1. Ga₂Au₂MgY (space group P3̄m1): r²SCAN energy above the hull (EAH) 7 meV per atom, E_coh 3.74 eV/atom, DOS at EF 0.44 per eV per atom, unrenormalized Sommerfeld coefficient γ0 6.24 mJ/(mol K²), ρ 9.30 g/cc, energy of formation including the spin-orbit interaction -0.706 eV/atom
2. Ti2Fe2Rh2InGa (space group P-4m2): r²SCAN energy above the hull (EAH) 97 meV per atom, E_coh 4.82 eV/atom, DOS at EF 0.38 per eV per atom, unrenormalized Sommerfeld coefficient γ0 7.12 mJ/(mol K²), ρ 8.58 g/cc
3. ZnCu₆Rh (space group P6̄m2): r²SCAN energy above the hull (EAH) 87 meV per atom, E_coh 3.81 eV/atom, DOS at EF 0.42 per eV per atom, unrenormalized Sommerfeld coefficient γ0 7.92 mJ/(mol K²), ρ 9.47 g/cc
4. Cu₄Ti₃ (space group I4/mmm), under biaxial strain of -1.2% in the (001) plane: PBEsol+DMFT linear specific heat coefficient γ 16.422 mJ/(mol K²)
5. AlNiPd₂ (space group I4/mmm): r²SCAN energy above the hull (EAH) 77 meV per atom, E_coh 4.66 eV/atom, DOS at EF 0.69 per eV per atom, unrenormalized Sommerfeld coefficient γ0 6.52 mJ/(mol K²), ρ 9.26 g/cc
6. hcp Ir (space group P6₃/mmc): LDA lowest zone-center optical phonon frequency (negative if imaginary) 130.2 cm^-1, direction-averaged CLTE at 300 K 6.138 ppm/°C, α⊥c(300 K) 6.131 ppm/°C, αc at 300 K 6.154 ppm/°C, Grüneisen parameter at 300 K 2.532, isobaric heat capacity Cp at T = 300 K 25.09 J/(mol K); vs measured: Ir (Fm-3m): linear thermal expansion coefficient = 6.8 10⁻⁶/K (approximate design value), linear thermal expansion coefficient = 6.8 10⁻⁶/K (293 K), Grüneisen parameter = 1.97; Ir (fcc, Fm-3m): linear thermal expansion coefficient = 6.5 10⁻⁶/K (293 to 373 K), heat capacity = 24.9 J/(mol K) (298 K)
7. RhGe (space group Pnma): r2SCAN with the coupling to phonons Sommerfeld coefficient γ (r2SCAN, SOC-corrected where applicable) 3.45 mJ/(mol K²); vs measured: Sommerfeld coefficient = 3.54 mJ/(mol K²) (below 6 K, from the heat capacity, on a polycrystal)
8. CuPd₆Sr₂Ge (space group C2/m): r²SCAN energy above the hull (EAH) 90 meV per atom, E_coh 4.09 eV/atom, DOS at EF 0.34 per eV per atom, unrenormalized Sommerfeld coefficient γ0 8.0 mJ/(mol K²), ρ 7.78 g/cc
9. Ir7Al (space group Fm-3m): r²SCAN energy above the hull (EAH) 11 meV per atom, E_coh 6.93 eV/atom, DOS at EF 0.64 per eV per atom, unrenormalized Sommerfeld coefficient γ0 12.16 mJ/(mol K²), ρ 20.19 g/cc, energy of formation including the spin-orbit interaction -0.253 eV/atom
10. CsAs₄O₆I (space group P6/mmm): r2SCAN+rVV10 phonon contribution to the entropy (T = 50 K) 48 J/(mol K), phonon contribution to the entropy (T = 100 K) 122 J/(mol K), phonon contribution to the entropy (T = 200 K) 239 J/(mol K), phonon contribution to the entropy (T = 298 K) 328 J/(mol K), phonon contribution to the entropy (T = 600 K) 511 J/(mol K), phonon contribution to the entropy (T = 1000 K) 658 J/(mol K)
11. Sc₄CSeS₂ (space group P2/m): r²SCAN energy above the hull (EAH) 50 meV per atom, E_coh 5.77 eV/atom, DOS at EF 0.33 per eV per atom, unrenormalized Sommerfeld coefficient γ0 6.16 mJ/(mol K²), ρ 4.04 g/cc
12. MnAgF₅ (space group P1̄): r2SCAN+U energy above the hull (EAH) 1 meV per atom, DOS at EF 0.21 per eV per atom, unrenormalized Sommerfeld coefficient γ0 3.57 mJ/(mol K²), ρ 4.43 g/cc